First-principles data

When Hf2 Rh5 Sb1 in Pbam, no. 55 is calculated with r2SCAN meta-GGA, the calculated band gap including spin-orbit coupling is 0.00 eV.
When S1 Sn2 Sr2 Y2 in I4/mmm, no. 139 is calculated with HSE06 hybrid DFT, the calculated band gap including spin-orbit coupling is 0.00 eV.
We ran r2SCAN meta-GGA on Co2 Ir1 Pt3 in Cmmm, no. 65 and found that its calculated band gap including spin-orbit coupling is 0.00 eV.
We ran HSE06 hybrid DFT on As2 S1 Te3 Y6 in C2/m, no. 12 and found that its calculated band gap including spin-orbit coupling is 0.00 eV.
When Au3 Y2 Zn2 in Cmcm, no. 63 is calculated with r2SCAN meta-GGA, the calculated band gap including spin-orbit coupling is 0.00 eV.
When Ba2Sr2Sn15 in R-3m is calculated with r2SCAN meta-GGA, the calculated band gap including spin-orbit coupling is 0.00 eV.
When Ag1 Cs3 F8 Rb4 in C2/m, no. 12 is calculated with HSE06 hybrid DFT, the calculated band gap including spin-orbit coupling is 4.90 eV.
We ran r2SCAN meta-GGA on Ba1 Pt1 Si2 in Pmmn, no. 59 and found that its calculated band gap including spin-orbit coupling is 0.00 eV.
When a chemically disordered alloy of La2Sn1.8Zr0.2O7 in Fd-3m, no. 227 is calculated with HSE06 hybrid DFT, the calculated band gap including spin-orbit coupling is 4.60 eV.
We ran HSE06 hybrid DFT on P1 Sn1 in P-3m1, no. 164 and found that its calculated band gap including spin-orbit coupling is 0.00 eV.
In the lab, Ga1.5Al0.5O3 (alloy, monoclinic beta, C2/m) shows a band gap of 5.15 eV (film, XPS energy loss onset). We ran HSE06 hybrid DFT on a chemically disordered alloy of Al0.5Ga1.5O3 in C2/m, no. 12 and found that its calculated band gap including spin-orbit coupling is 4.63 eV, its calculated smallest valence-to-conduction band separation at the same k-point is 4.73 eV and its calculated band-gap bowing is 0.78 eV.
When Au1 Br3 H3 S1 in Pc, no. 7 is calculated with HSE06 hybrid DFT, the calculated band gap including spin-orbit coupling is 0.00 eV.
We ran r2SCAN meta-GGA on Fe1 Mn1 Ta6 in I4/mmm, no. 139 and found that its calculated band gap including spin-orbit coupling is 0.00 eV.
When Ca1 Sb1 Ti1 in P4/nmm, no. 129 is calculated with r2SCAN meta-GGA, the calculated band gap including spin-orbit coupling is 0.00 eV.
When a chemically disordered alloy of SnTe0.25Se0.75 in Pnma, no. 62 is calculated with HSE06 hybrid DFT, the calculated band gap including spin-orbit coupling is 0.95 eV and the calculated smallest valence-to-conduction band separation at the same k-point is 1.33 eV.
When Br12 Cs3 Pu4 in Im-3, no. 204 is calculated with r2SCAN+U, the calculated band gap including spin-orbit coupling is 0.00 eV.
We ran r2SCAN meta-GGA on NiRh4Pt4 in I4/mmm and found that its calculated band gap including spin-orbit coupling is 0.00 eV.
When Co1 P1 Se1 in Pbca, no. 61 (temperature: 600, carriers: holes, doping: 19) is calculated with r2SCAN's bands with HSE06's correction to the gap (with spin-orbit coupling), the calculated band gap including spin-orbit coupling is 1.45 eV.
We ran HSE06 hybrid DFT on a chemically disordered alloy of CuB0.107Al0.893Se2 in I-42d, no. 122 and found that its calculated band gap including spin-orbit coupling is 2.28 eV.
We ran r2SCAN+rVV10 on Ag1 Np3 S8 Tl4 in R-3m, no. 166 and found that its calculated band gap including spin-orbit coupling is 0.00 eV.
We ran HSE06 hybrid DFT on La1 Te2 in Pma2, no. 28 and found that its calculated band gap including spin-orbit coupling is 0.00 eV.
When Rb4 S12 Sn1 U3 in Im-3m, no. 229 is calculated with HSE06 hybrid DFT, the calculated band gap including spin-orbit coupling is 0.68 eV.
When Cd1 Cs1 Sb1 in P4/nmm, no. 129 is calculated with HSE06 hybrid DFT, the calculated band gap including spin-orbit coupling is 0.00 eV.
When Ag3 Au1 Zn1 in C2/m, no. 12 is calculated with r2SCAN meta-GGA, the calculated band gap including spin-orbit coupling is 0.00 eV.
We ran r2SCAN+rVV10 on Ba2 In1 Sb2 in Cmc2_1, no. 36 and found that its calculated band gap including spin-orbit coupling is 0.00 eV.
When MgPt3B in C2 is calculated with r2SCAN meta-GGA, the calculated band gap including spin-orbit coupling is 0.00 eV.
When Ag3 In1 Sb4 Sr2 in P-4m2, no. 115 is calculated with r2SCAN+rVV10, the calculated band gap including spin-orbit coupling is 0.00 eV.
Experimentally, Pb1 Te1 (Fm-3m) has a band gap of 0.31 eV (cubic, 298 K). We ran HSE06 hybrid DFT on Pb1 Te1 in Fm-3m, no. 225 and found that its calculated bandgap including spin-orbit coupling is 0.38 eV.
We ran r2SCAN meta-GGA on Hf2TaSi2 in P4/mbm and found that its calculated band gap including spin-orbit coupling is 0.00 eV.
When Al2 Au12 Ca5 in C2/m, no. 12 is calculated with r2SCAN meta-GGA, the calculated band gap including spin-orbit coupling is 0.00 eV.
We ran r2SCAN meta-GGA on La4 Mg3 Sn1 in R-3m, no. 166 and found that its calculated band gap including spin-orbit coupling is 0.00 eV.
We ran r2SCAN meta-GGA on Bi1 C4 Ti6 in Cmcm, no. 63 and found that its calculated band gap including spin-orbit coupling is 0.00 eV.